First-principles data

At the DFT (r2SCAN) level, cubic barium titanate (remark: doubtful) shows a harmonic average of the effective mass of holes over crystal directions of 1.185 m_e.
According to DFT (r2SCAN), SrCaCu2 (P63mc) has an atomic volume of 29 Å3/atom.
At the DFT (r2SCAN) level, zircon-type scandium phosphate (I41/amd, #141) shows a static εr of 11.
At the DFT (PBE) level, MgCd3Ag4 (Im-3m) shows a DOS within ~0.4 eV of EF of 0.262 states/eV per atom and a mixing energy relative to MgAg and CdAg in the Pm-3m structure of -3.677 meV atom⁻¹.
At the DFT (r2SCAN) level, Sr3Ir4Ga4 intermetallic (I-43m, #217) shows a D_calc of 9.35 g/cm3, a cohesive energy per atom of 4.74 eV/atom and a D(EF) of 0.50 per eV per atom.
At the r2SCAN+rVV10 level, AuSiAs (R3m, #160) shows a bulk elastic modulus of 76 GPa.
At the DFT (r2SCAN) level, the thallium mercury fluoride Tl2HgF6 (P4mm, #99) shows an atomic volume of 20 Å3/atom.
At the hybrid DFT (HSE06) level, the potassium zinc antimonide KZnSb (P63/mmc, #194) shows a computed minimum direct band gap of 1.42 eV.
At the hybrid DFT (HSE06) level, Nowotny–Juza CdLiAs shows a computed minimum direct band gap of 0.74 eV.
According to hybrid DFT (HSE06), LiH2OCl (Cmcm, #63) ((100) plane strained biaxially by +1.5%, remaining dimensions unchanged) has a computed band-gap energy of 6.7 eV.
At the DFT (PBEsol) level, L12 Co3Ta shows an atomic volume of 12 Å3/atom. Experimentally, it has a volume of 12.36 Å³/atom (diffraction).
At the DFT (r2SCAN) level, cadmium selenocyanate (C2/m, #12) shows a formation energy from the elements of 0.2 eV/atom.
At the DFT (PBEsol) level, Cu (Fm-3m) (+0.8% biaxial strain in the (001) plane) shows an atomic volume of 11 Å3/atom. When unstrained Cu (Fm-3m) is measured, the volume is 11.58 Å³/atom (diffraction).
According to r2SCAN+U, the barium cobalt oxide Ba2Co2O5 (Ima2, #46) has a D_calc of 5.84 g/cm3 and a D(EF) of 0.19 per eV per atom.
According to DFT (r2SCAN), PdCuAl2 intermetallic (Fm-3m, #225) has a majority-minus-minority spin polarisation of the current of 0.0 %, a minimum plasma frequency over all directions of 7.64 eV, a maximum directional plasma frequency ωp,max of 7.64 eV, a ρλ product of 10.4 10⁻¹⁶ Ω m², a product of bulk resistivity and mean free path along the most favourable axis of 10.4 10⁻¹⁶ Ω m² and a (ρλ)_max (worst axis) of 10.4 10⁻¹⁶ Ω m².
At the hybrid DFT (HSE06) level, NaZnAs (F-43m) shows a computed band-gap energy of 0.7 eV.
According to DFT (r2SCAN), the barium titanium molybdenum oxide Ba2TiMoO6 (P4/mmm, #123) has a computed band-gap energy of 0.0 eV.
According to DFT (PBEsol), B11 AgTi (P4/nmm, #129) ((001) plane strained biaxially by +3%, remaining dimensions unchanged) has a DOS within ~0.2 eV of EF of 0.451 states/eV per atom, a ħω_p (directional average) of 4.104 eV, a free-carrier plasma energy in the ab plane of 4.518 eV, a Drude plasma energy ħω_p along the c axis of 3.116 eV, a direction-averaged resistivity scaling figure of merit (ρ0λ) of 19.47 10⁻¹⁶ Ω m² and a ρλ perpendicular to the c-axis of 17.01 10⁻¹⁶ Ω m².
According to DFT (r2SCAN), LaIrGe (Pnma) (no spin) has a D_calc of 10.93 g/cm3, a cohesive energy per atom of 5.87 eV/atom and a D(EF) of 0.201 per eV per atom.
At the DFT (r2SCAN) level, the barium calcium germanide Ba3Ca2Ge3 (I-42m, #121) shows a root-mean-square Fermi speed ⟨v_F²⟩^(1/2) of 3.73 10⁵ m/s.
At the r2SCAN+rVV10 level, CsBiO2 (C2/c) shows an atomic volume of 23 Å3/atom.
At the r2SCAN with the coupling to phonons level, PbThSe (P4/nmm) shows an electronic heat capacity coefficient γel (r2SCAN functional) of 2.85 mJ/(mol K²).
At the MACE-MPA-0+D3(BJ) (machine-learned potential) level, SiSn (Imm2, #44) (biaxially strained by +2.4% in the (001) plane) shows an atomic volume of 27 Å3/atom.
According to hybrid DFT (HSE06), the cesium gold phosphide Cs2AuP (Cmcm, #63) has a computed minimum direct band gap of 1.37 eV.